Calculated properties

bcc tungsten, ε_biax = -2% in the (001) plane by PBE -> D(E) averaged from about 0.2 eV below to about 0.2 eV above E_F 0.459 states/eV per atom, average band velocity magnitude at E_F 8.228 10⁵ m/s, energy relative to the unstrained structure 24.25 meV/atom, mean in-plane stress σ_∥ (positive = tensile) -12.02 GPa, directionally averaged bare plasma frequency 8.073 eV, basal-plane Drude plasma energy ħω_p 8.126 eV; vs experimental value: unstrained W (Im-3m): plasma energy = 7 eV (infrared surface-wave interferometry), plasma energy = 6.2 eV (295 K, Drude fit)
AlMo2Ti (P4/mmm) by PBE -> D(E) averaged from about 0.2 eV below to about 0.2 eV above E_F 0.709 states/eV per atom, average band velocity magnitude at E_F 3.711 10⁵ m/s
β1-Cu3Al (Fm-3m) by LDA (VWN) -> D(E) averaged from about 0.2 eV below to about 0.2 eV above E_F 0.263 states/eV per atom, average band velocity magnitude at E_F 11.94 10⁵ m/s
L21 AlCu2Sc by LDA -> D(E) averaged from about 0.2 eV below to about 0.2 eV above E_F 0.380 states/eV per atom, average band velocity magnitude at E_F 5.675 10⁵ m/s
tungsten diarsenide (C2/m), lattice fixed to that of NbAs2 by LDA -> D(E) averaged from about 0.2 eV below to about 0.2 eV above E_F 0.434 states/eV per atom
Cu3Au-type InPt3 by PBE -> D(E) averaged from about 0.2 eV below to about 0.2 eV above E_F 0.778 states/eV per atom, average band velocity magnitude at E_F 3.863 10⁵ m/s, VRH shear modulus G 62.78 GPa, VRH Young's modulus 170.1 GPa, c11 252.4 GPa, c12 166.2 GPa
indium monotelluride (Fm-3m), ε_biax = -3% in the (111) plane by r²SCAN -> D(E) averaged from about 0.2 eV below to about 0.2 eV above E_F 0.445 states/eV per atom, average band velocity magnitude at E_F 9.953 10⁵ m/s, mean in-plane stress σ_∥ (positive = tensile) -2.244 GPa
Nb3Ag (Pm-3m) by PBE+SOC -> D(E) averaged from about 0.2 eV below to about 0.2 eV above E_F 1.346 states/eV per atom, average band velocity magnitude at E_F 3.593 10⁵ m/s
TaHf2C2N (P3m1) by r²SCAN -> D(E) averaged from about 0.2 eV below to about 0.2 eV above E_F 0.248 states/eV per atom, VRH shear modulus G 188.8 GPa, VRH Young's modulus 461.5 GPa, c11 519.7 GPa, c12 148.3 GPa, c13 162.1 GPa
WTa2CN2 (P3m1) by PBE -> D(E) averaged from about 0.2 eV below to about 0.2 eV above E_F 0.107 states/eV per atom
B2 AuY (Pm-3m) by PBE -> D(E) averaged from about 0.2 eV below to about 0.2 eV above E_F 0.605 states/eV per atom, average band velocity magnitude at E_F 6.055 10⁵ m/s, VRH shear modulus G 30.56 GPa, VRH Young's modulus 81.93 GPa, c11 121.5 GPa, c12 67.80 GPa
bcc rubidium, ε_biax = +2.4% in the (111) plane by r²SCAN -> D(E) averaged from about 0.2 eV below to about 0.2 eV above E_F 0.828 states/eV per atom, average band velocity magnitude at E_F 8.233 10⁵ m/s, directionally averaged bare plasma frequency 3.775 eV, basal-plane Drude plasma energy ħω_p 3.776 eV, bare c-axis plasma frequency ω_p,c 3.773 eV, orientationally averaged ρλ figure of merit 27.07 10⁻¹⁶ Ω m²; vs experimental value: unstrained Rb (Im-3m): plasma energy = 3.65 eV (from optical plasma edge, core polarisation neglected)
AuCu3-type Ga3Sc, ε_biax = -0.75% in the (111) plane by r²SCAN -> D(E) averaged from about 0.2 eV below to about 0.2 eV above E_F 0.411 states/eV per atom, directionally averaged bare plasma frequency 7.056 eV, basal-plane Drude plasma energy ħω_p 7.000 eV, bare c-axis plasma frequency ω_p,c 7.167 eV, orientationally averaged ρλ figure of merit 9.204 10⁻¹⁶ Ω m², product of resistivity and electron mean free path in the ab plane 9.357 10⁻¹⁶ Ω m²
SnCuAg (R3m) by r2SCAN+SOC -> D(E) averaged from about 0.2 eV below to about 0.2 eV above E_F 0.315 states/eV per atom, average band velocity magnitude at E_F 9.711 10⁵ m/s
AlMg (Fd-3m), lattice fixed to that of LiAl by LDA -> D(E) averaged from about 0.2 eV below to about 0.2 eV above E_F 0.395 states/eV per atom
face-centered cubic platinum, +3% biaxial strain parallel to (001), zero out-of-plane strain by r²SCAN -> D(E) averaged from about 0.2 eV below to about 0.2 eV above E_F 1.876 states/eV per atom, average band velocity magnitude at E_F 3.963 10⁵ m/s, directionally averaged bare plasma frequency 8.343 eV, basal-plane Drude plasma energy ħω_p 8.333 eV, bare c-axis plasma frequency ω_p,c 8.364 eV, orientationally averaged ρλ figure of merit 3.820 10⁻¹⁶ Ω m²; vs experimental value: unstrained Pt (Fm-3m): plasma energy = 5.1 eV; unstrained Pt (fcc, Fm-3m): plasma energy = 5.15 eV (optical)
Sn2CuAgNi4 (R-3m) by r²SCAN -> D(E) averaged from about 0.2 eV below to about 0.2 eV above E_F 0.527 states/eV per atom
NbWCSi (P3m1) by PBE -> D(E) averaged from about 0.2 eV below to about 0.2 eV above E_F 0.685 states/eV per atom, average band velocity magnitude at E_F 2.857 10⁵ m/s
niobium monocarbide (P-6m2), lattice fixed to that of MoC by PBE+SOC -> D(E) averaged from about 0.2 eV below to about 0.2 eV above E_F 0.685 states/eV per atom, average band velocity magnitude at E_F 4.252 10⁵ m/s
AlB2-type NbB2 (P6/mmm), at 6 GPa by LDA (VWN)+SOC -> D(E) averaged from about 0.2 eV below to about 0.2 eV above E_F 0.334 states/eV per atom, average band velocity magnitude at E_F 8.370 10⁵ m/s
rock-salt LaTe (Fm-3m), -4.5% biaxial strain in the (111) plane by WC -> D(E) averaged from about 0.2 eV below to about 0.2 eV above E_F 0.601 states/eV per atom, average band velocity magnitude at E_F 6.860 10⁵ m/s
PbZnY (F-43m), lattice fixed to that of YAuPb by PBEsol -> D(E) averaged from about 0.2 eV below to about 0.2 eV above E_F 0.618 states/eV per atom, average band velocity magnitude at E_F 5.515 10⁵ m/s
α-NiS (P63/mmc), +1% biaxial strain in the (0001) plane by PBE -> D(E) averaged from about 0.2 eV below to about 0.2 eV above E_F 0.635 states/eV per atom, average band velocity magnitude at E_F 3.599 10⁵ m/s
NiCoMo2 (Pmmm) by revPBE -> D(E) averaged from about 0.2 eV below to about 0.2 eV above E_F 0.773 states/eV per atom, average band velocity magnitude at E_F 3.539 10⁵ m/s
SnCa (Cmcm) by PBEsol -> D(E) averaged from about 0.2 eV below to about 0.2 eV above E_F 0.502 states/eV per atom, average band velocity magnitude at E_F 4.210 10⁵ m/s, directionally averaged bare plasma frequency 3.075 eV, orientationally averaged ρλ figure of merit 25.77 10⁻¹⁶ Ω m²
WSiC2 (P3m1) by PBEsol -> D(E) averaged from about 0.2 eV below to about 0.2 eV above E_F 0.266 states/eV per atom, average band velocity magnitude at E_F 4.672 10⁵ m/s, VRH shear modulus G 110.8 GPa, VRH Young's modulus 287.1 GPa, c11 412.1 GPa, c12 137.1 GPa
hexagonal tantalum diboride, ε_biax = -3% in the (11-20) plane by PBE -> D(E) averaged from about 0.2 eV below to about 0.2 eV above E_F 0.312 states/eV per atom, average band velocity magnitude at E_F 9.029 10⁵ m/s, energy relative to the unstrained structure 34.18 meV/atom, mean in-plane stress σ_∥ (positive = tensile) -21.25 GPa
CdLi (Fd-3m), lattice fixed to that of LiAl by LDA (VWN) -> D(E) averaged from about 0.2 eV below to about 0.2 eV above E_F 0.294 states/eV per atom, average band velocity magnitude at E_F 10.99 10⁵ m/s
nickel disilicide (Fm-3m) by PBEsol -> D(E) averaged from about 0.2 eV below to about 0.2 eV above E_F 0.293 states/eV per atom, average band velocity magnitude at E_F 6.608 10⁵ m/s, directionally averaged bare plasma frequency 5.492 eV, orientationally averaged ρλ figure of merit 13.05 10⁻¹⁶ Ω m²; vs experimental value: plasma energy = 4.6 eV (Drude fit to optical constants)
fcc Ca (Fm-3m) by PBEsol -> D(E) averaged from about 0.2 eV below to about 0.2 eV above E_F 1.291 states/eV per atom, average band velocity magnitude at E_F 3.660 10⁵ m/s, directionally averaged bare plasma frequency 4.097 eV, orientationally averaged ρλ figure of merit 11.90 10⁻¹⁶ Ω m²
NbTaP2 (P-6m2) by PBEsol -> D(E) averaged from about 0.2 eV below to about 0.2 eV above E_F 0.176 states/eV per atom, average band velocity magnitude at E_F 3.515 10⁵ m/s, VRH shear modulus G 128.4 GPa, VRH Young's modulus 319.3 GPa, c11 296.1 GPa, c12 121.2 GPa
Cu3Pt (Pmmm) by PBE -> D(E) averaged from about 0.2 eV below to about 0.2 eV above E_F 0.349 states/eV per atom, average band velocity magnitude at E_F 6.754 10⁵ m/s